* ZrBiS$_2$ (C2/c): r²SCAN N_6s(E$_F$) of Bi in states/(eV·Bi atom) 0.026, N_6p(E$_F$) of Bi in states/(eV·Bi atom) 0.60, N_4d(E$_F$) of Zr in states/(eV·Zr atom) 0.91, N_3p(E$_F$) of S in states/(eV·S atom) 0.11
* GaCu$_2$Se$_2$S (Cc): r²SCAN stiffness matrix element C$_{44}$ 21.1 GPa, stiffness matrix element C$_{55}$ 24.0 GPa, stiffness matrix element C$_{66}$ 33.2 GPa, stiffness matrix element C$_{15}$ 9.8 GPa, stiffness matrix element C$_{25}$ -10.8 GPa, stiffness matrix element C$_{35}$ -2.4 GPa
* ZrInCuS$_3$ (Cmcm): r2SCAN shifted to the HSE06 gap long-wavelength refractive index 3.22, electronic contribution to the dielectric constant 10.4, 589 nm refractive index 3.67, optical birefringence (λ → ∞) 0.155, double refraction for 589 nm light 0.652, direct-transition absorption onset at α = 1 × 10⁴ cm⁻¹ 1.33 eV
* Cd$_2$GeSiN$_4$ (I-4): HSE06 calculated direct band gap 2.88 eV, calculated E$_g$^SOC 2.52 eV
* Sc$_3$AsS$_2$ (Immm): PBEsol lowest ω$_{opt}$(Γ) (< 0 if imaginary) 119.2 cm-1
* InPdCa$_4$ (C2/c): r2SCAN+SOC (remark: doubtful: it includes the strain energy of another functional's geometry) formation enthalpy -0.47 eV per atom
* ZnCd$_5$SSe$_5$ (P3m1): SevenNet-0 (machine-learned potential) formation enthalpy -0.62 eV per atom
* K7US6 (R3): r2SCAN+rVV10 energy above hull (E$_{hull}$) 53 meV per atom, cohesion energy 3.64 eV per atom, density 2.75 g cm⁻³, E$_{form}$ (SOC) -1.433 eV per atom
* PdInSb (F-43m): r²SCAN R at λ = 450 nm 62 %, R at λ = 550 nm 59 %, R at λ = 633 nm 54 %, R at λ = 650 nm 52 %
* Au$_2$Zn$_2$CuAgSi$_2$Te$_8$ (P1): AMSET without the carriers' screening of phonons (r2SCAN's bands fitted to HSE06's, with spin-orbit coupling) AMSET-calculated hole mobility μ$_h$ at 600 K 42 cm²/Vs, p-type PF_max (AMSET, 600 K) 14.3 μW/(cm K²), p-type Seebeck coefficient S (10¹⁹ cm⁻³, 600 K, AMSET) 338 μV K⁻¹, peak p-type ZT at 600 K with an assumed lattice thermal conductivity 0.55, μ$_h$ (AMSET, 600 K, second-best axis) 36 cm²/Vs, hole POP scattering rate at 600 K (undoped crystal) 73.5 per ps
* Ge (P43212), +1.5% biaxial strain in the (001) plane: PBEsol mean atomic volume 20.9 Å³/atom [measured: unstrained Ge (P43212): volume = 20.45 Å³/atom (diffraction)]
* Rb$_2$SeCl$_6$ (Fm-3m), positive charge carriers (holes): r2SCAN with spin–orbit coupling thermoelectric power at 300 K and a carrier density of 1e+18 cm⁻³ 728 μV K⁻¹, thermoelectric power at 300 K and a carrier density of 1e+19 cm⁻³ 529 μV K⁻¹, thermoelectric power at 300 K and a carrier density of 1e+20 cm⁻³ 330 μV K⁻¹, thermoelectric power at 300 K and a carrier density of 1e+21 cm⁻³ 127 μV K⁻¹
* TiNbCr4 (F-43m): PBEsol lowest ω$_{opt}$(Γ) (< 0 if imaginary) 209.2 cm-1
* Co$_2$Mn$_3$ (R-3m): r²SCAN shear modulus G 79 GPa, E-modulus 196 GPa
* CuPt$_4$Ni$_3$ (P4/mmm): LDA total magnetic moment per atom 0.32 μ_B/atom
* Mn$_4$Cu$_3$SrO$_{12}$ (Im-3): r2SCAN+U formation enthalpy -1.71 eV per atom
* SnZnAs$_2$ (P-4m2): r2SCAN+rVV10 hole eff. mass (ab plane) 0.28 m_e, m*$_h$,∥c 0.35 m_e [measured: SnZnAs2 (I-42d): hole mass = 0.35 m_e, hole mass = 0.5 m_e (effective mass from transport measurements)]
* scheelite-type AgTcO4 (I41/a): r²SCAN averaged Ag self-IFC 39 N/m, averaged Tc self-IFC 1031 N/m, averaged O self-IFC 254 N/m
* Si$_3$O$_6$I (R-3m): r²SCAN formation enthalpy -2.70 eV per atom
* Be$_2$TeS (I-42d), 600 K: r²SCAN lattice contribution to the thermal conductivity 14 W m-1 K-1, isotopically pure κ$_{ph}$ 14 W m-1 K-1, phonon thermal conductivity κ$_{ph}$ in grains of size 100 nm 6.5 W m-1 K-1, lattice heat diffusivity 6.3 mm²/s, ρc_v 2.13 MJ/(m³ K), anharmonic phonon line width in % of frequency (heat-capacity-weighted average) 1.2
* Cr$_2$BaO$_4$ (Pmmn), 600 K: r2SCAN+U median speed of the phonons responsible for heat conduction along the hardest heat-flow direction 2.5 km s⁻¹, median heat-carrier lifetime in the least thermally conductive direction 8.5 ps
* AlPd$_2$Zr$_2$Sb (I-42d), positive charge carriers (holes): HSE06 with spin–orbit coupling thermoelectric power at 600 K and a carrier density of 1e+18 cm⁻³ 705 μV K⁻¹, thermoelectric power at 600 K and a carrier density of 1e+19 cm⁻³ 562 μV K⁻¹, thermoelectric power at 600 K and a carrier density of 1e+20 cm⁻³ 365 μV K⁻¹, thermoelectric power at 600 K and a carrier density of 1e+21 cm⁻³ 172 μV K⁻¹
* Ti8Al4C3O (P-3m1): r²SCAN R at λ = 450 nm 46 %, R at λ = 550 nm 48 %, R at λ = 633 nm 48 %, R at λ = 650 nm 48 %
* PtSb$_2$ (Fm-3m): r²SCAN mean atomic volume 23.9 Å³/atom [measured: PtSb2 (Pa-3): volume = 22.28 Å³/atom (diffraction)]
* V$_2$UPbO$_9$ (P2$_1$/c): r²SCAN zz component of the Pb electric-field-gradient tensor in its principal axis system -13.6 ×10²¹ V/m², quadrupole asymmetry parameter for lead 0.85, zz component of the U electric-field-gradient tensor in its principal axis system 82.9 ×10²¹ V/m², quadrupole asymmetry parameter for uranium 0.37
* MgB$_2$C$_2$ (Cmce), n-type carriers: HSE06 with spin–orbit coupling maximum PF/τ at 300 K 24 ×10¹⁰ W/(m K² s), maximum PF/τ at 600 K 61 ×10¹⁰ W/(m K² s), maximum PF/τ at 900 K 98 ×10¹⁰ W/(m K² s)
* IrLi$_2$AgH$_6$ (P-3m1), (0001) in-plane biaxial strain of -0.5%: HSE06 a 4.757 Å, c lattice constant 5.442 Å, density 4.982 g cm⁻³, mean nearest-neighbour distance 1.793 Å, min. Li–1NN distance 2.012 Å, maximum distance from Li to its first-shell neighbors 2.012 Å
* PdMg$_2$O$_4$ (Imma): r2SCAN with spin–orbit coupling (remark: The undoped crystal's own electrons and holes change the coefficient by 10 μV/K or more up to 10¹⁹ per cm³ at 900 K, and the second set's often at heavier doping and lower temperature too. Those values hang on the gap, and on giving electrons and holes the same relaxation time. r2SCAN usually makes a gap too narrow. HSE06 gives these bands a gap of 2.47 eV) undoped electrical conductivity over relaxation time at 600 K 0.00037 ×10¹⁸ per Ω m s, undoped electrical conductivity over relaxation time at 900 K 0.021 ×10¹⁸ per Ω m s
* SnPt$_2$SrSb (P4/nmm): r²SCAN ρλ along the worst axis 23.2 ×10⁻¹⁶ Ω m²
* In$_2$RuZr$_6$ (P-62m): SevenNet-l3i5 (machine-learned potential) lowest ω$_{opt}$(Γ) (< 0 if imaginary) 47.32 cm-1
* C$_4$H$_5$N$_3$I$_2$ (P-1): r2SCAN+rVV10 first-neighbor distance r(C–H) 1.09 Å, shortest N–N bond length 1.31 Å, first-neighbor distance r(C–N) 1.35 Å, first-neighbor distance r(C–I) 2.06 Å
* CoNaCs$_2$F$_6$ (C2/m): r2SCAN+U first-neighbor distance r(Co–F) 1.91 Å, first-neighbor distance r(Na–F) 2.25 Å, first-neighbor distance r(Cs–F) 3.10 Å